According to WC, monoclinic LaSe2 in #12 has a lowest optical phonon at the zone centre (negative if imaginary) of 54.67 cm⁻¹.
According to MACE-MPA-0 (machine-learned potential), rhombohedral La4RhAu2In in #166 has a volume of 27.2 Å³/atom.
According to HSE06 hybrid DFT, orthorhombic BaYInO4 in #29 has a calculated least direct gap of 3.98 eV, a calculated band gap with spin-orbit coupling of 3.94 eV, a density of 6.17 g/cm³ and an energy above competing phases of 96 meV/atom.
When BaMoO4 (I41/a) is measured, the volume is 16.67 Å³/atom (298 K, diffraction). According to MACE-MPA-0 (machine-learned potential), tetragonal BaMoO4 has a volume of 17.6 Å³/atom.
According to r2SCAN meta-GGA, triclinic CuW2O6 in #2 has a density of 7.41 g/cm³, an energy above competing phases of 72 meV/atom, a cohesive energy of 6.08 eV/atom and a states at Fermi level of 0.14 per eV per atom.
According to r2SCAN meta-GGA, SrNi4C2 in Cmmm has a bulk modulus of 116 GPa.
At the r2SCAN meta-GGA level, Chinese blue (BaCuSi4O10) shows a bulk over shear modulus of 3.10, a longitudinal sound speed of 6.20 km/s, a transverse sound speed of 2.94 km/s, a mean sound speed of 3.31 km/s, a Debye temperature of 407 K and a minimum lattice thermal conductivity of 1.1 W/(m K).
At the HSE06 hybrid DFT level, Pb5Sn3Se8 in R-3m shows a volume of 28.6 Å³/atom.